DFT results

## β-InSe, [11-20] axis strained by +1%, remaining dimensions unchanged
HSE06+D3 results
computed band gap: 1.19 eV
experimental value: InSe (P63/mmc): band gap = 1.34 eV (as the energy of the lowest free exciton, at 17 K, by optical absorption, on a single crystal)

## FrPaS₃ (francium protactinium sulfide) (No. 221)
r2SCAN+rVV10 results
computed band gap: 1.45 eV

## Ba10(O2)(PO4)6 (P-1)
DD-r2SCANH with spin-orbit coupling results
computed band gap: 6.28 eV

## ScNi₄Zn intermetallic (No. 216)
OFR2 results
computed band gap: 0.00 eV

## Ca₃MgO (calcium magnesium oxide) (No. 221), at the lattice parameters of Ba₃MgO
MS0 results
computed band gap: 0.00 eV

## Li₂NiNpO₆ (lithium nickel neptunium oxide) (No. 1)
HSE06 results
computed band gap: 1.70 eV

## YbZnPb, (10-10) film, about 8 Å thick, with Li for the outermost Zn
HSE06 results
computed band gap: 0.00 eV

## RuPd₃Pt₂Si₃ (ruthenium palladium platinum silicide) (No. 38)
HSE06 results
computed band gap: 0.00 eV

## CoNiCuAl₂ intermetallic (No. 156)
HISS results
computed band gap: 0.00 eV

## CrRh₆Pd intermetallic (No. 123)
HSE06 results
computed band gap: 0.00 eV

## In₃GaP₃Sb (No. 25)
HSE06 results
computed band gap: 0.52 eV

## GaSbSe2Te (P3m1)
r2SCAN+D3(BJ) results
computed band gap: 0.00 eV